Simulation summary

Ti2OsPt3Zn2 in R3m / r2SCAN / magnetic moment: 0.00 μB per atom
ZrCl4 in P2/c / LDA / volume: 24.4 Å³ per atom; vs experiment: volume = 27.82 Å³/atom (diffraction)